DFT results

Calculations on a substitutionally disordered alloy of Ti2.5Mn2.5Ge3 in P6_3/mcm, #193 with r2SCAN yield a ΔE_f of -0.46 eV/atom.

Calculations on C15 CaPt2 with r2SCAN+rVV10 yield a ΔE_f of -0.99 eV/atom.

Calculations on ScGe3Te6 in P2_1/m, #11 with r2SCAN+rVV10 yield a ΔE_f of -0.32 eV/atom.

With r2SCAN, we obtain for Hf3GaN in Cmcm a ΔE_f of -1.15 eV/atom.

With r2SCAN, we obtain for Ta3Nb8 in C2/m, #12 a ΔE_f of 0.00 eV/atom.

Calculations on Ni6InBi in P4/mmm with r2SCAN yield a ΔE_f of 0.07 eV/atom.

With MS0, we obtain for Ga2Al3N3P2 in R3m, #160 a ΔE_f of -0.63 eV/atom.

Calculations on V2AlC in R-3m, #166 with HSE06 (remark: doubtful: it includes the strain energy of another functional's geometry) yield a ΔE_f of -0.54 eV/atom. In the lab, V2AlC (P63/mmc) shows a formation enthalpy of -188.3 kJ/mol (298 K, from measured equilibrium temperature).

Calculations on NaYbP2S6 in P-1, #2 with vdW-DF3-opt2 yield a ΔE_f of -0.85 eV/atom.

With r2SCAN, we obtain for AgCuIn2S4 in I-42m, #121 a ΔE_f of -0.62 eV/atom.

Calculations on ordered CaPtIn1.5Ga0.5 in Cm, #8 with r2SCAN yield a ΔE_f of -0.82 eV/atom.

Calculations on Hf2AlSi2 in Immm, #71 with vdW-DF3-opt2 (remark: doubtful: it includes the strain energy of another functional's geometry) yield a ΔE_f of -0.62 eV/atom.